Within r2SCAN+rVV10, C14H10N4 (space group P-1, No. 2) is found to have a calculated Eg of 2.5 eV.
Within r2SCAN, Na2KCsTe2 (space group P4mm, No. 99) (+2.4% (110) biaxial strain) is found to have a calculated Eg of 2.3 eV.
Sb3TeS6 (space group P21/m, No. 11) was studied in r2SCAN+rVV10, where its calculated Eg equals 0.0 eV.
PbSe4 (space group P21) was studied in r2SCAN+rVV10, where its calculated Eg equals 1.2 eV.
Be5Si3 (space group P63/mmc, No. 194) was studied in PBEsol, where its calculated Eg equals 0.0 eV.
Within HSE12s, the (11-20) facet of InZr2N (space group R-3m, No. 166) (thickness t = 4.9 Å) is found to have a calculated Eg of 0.0 eV.
Nd2BiO2 (space group Cmce) was studied in r2SCAN+rVV10 (remark: 4f levels left out), where its calculated Eg equals 0.2 eV.
Within r2SCAN, Ta3InN6 (space group R3, No. 146) is found to have a calculated Eg of 1.9 eV.
Within r2SCAN, ZnNiMg (space group I4mm, No. 107) is found to have a calculated Eg of 0.0 eV.
stannite Cu2CdSnSe4 (space group I-42m) (-2.4% biaxial strain in the (100) plane) was studied in TPSSh, where its calculated Eg equals 0.3 eV. Experiment gives unstrained Cu2CdSnSe4 (I-42m) a band gap of 0.89 eV.
Pd2AuMg (space group P42/mmc) (+1.5% uniaxial strain along [110]) was studied in r2SCAN, where its calculated Eg equals 0.0 eV.
BiBaO2Br (space group I4mm, No. 107) was studied in B3PW91, where its calculated Eg equals 3.2 eV.
Tl3PuBr2Cl6 (space group C2/m) was studied in HSE06, where its calculated Eg equals 0.1 eV.
Within HSE06, SnSrNa2Br6 (space group R3, No. 146) (lattice fixed to that of Na2CaSnBr6) is found to have a calculated Eg of 4.2 eV.
Within r2SCAN, the (100) facet of MoV8 (space group I4/mmm, No. 139) (thickness t = 17.9 Å) is found to have a calculated Eg of 0.0 eV.
Al2Zn3Y (space group P6/mmm, No. 191) was studied in BEEF-vdW, where its calculated Eg equals 0.0 eV.
Within HSE06, Sr6PN2Cl3 (space group C2/m, No. 12) is found to have a calculated Eg of 2.6 eV.
Within LDA, HgK4P2 (space group R-3m, No. 166) (+1% (11-20) biaxial strain) is found to have a calculated Eg of 0.8 eV.
Within r2SCAN+D4, β-NaN3 is found to have a calculated Eg of 4.4 eV.
Within HSE06, Zr4ON3F5 (space group P21/c, No. 14) is found to have a calculated Eg of 3.6 eV.
SrBiVO5 (space group P-1) was studied in HSE06, where its calculated Eg equals 4.0 eV.
Within B1WC, cubic FeNaCs2Cl6 (applied [001]–[110] shear of +1.5%) is found to have a calculated Eg of 2.7 eV. In experiments on FeNaCs2Cl6 (Fm-3m), the optical gap is 2.48 eV (at 90 K, by optical absorption, on a single crystal).
hexagonal La2O3 (space group P-3m1, No. 164) (applied [11-20]–[1-100] shear of +3.6%) was studied in HSE06, where its calculated Eg equals 5.3 eV. Experiment gives unstrained La2O3 (P-3m1) a band gap of 5.4 eV.
Li2SOH2 (space group Pmn21, No. 31) was studied in PBE0, where its calculated Eg equals 5.3 eV.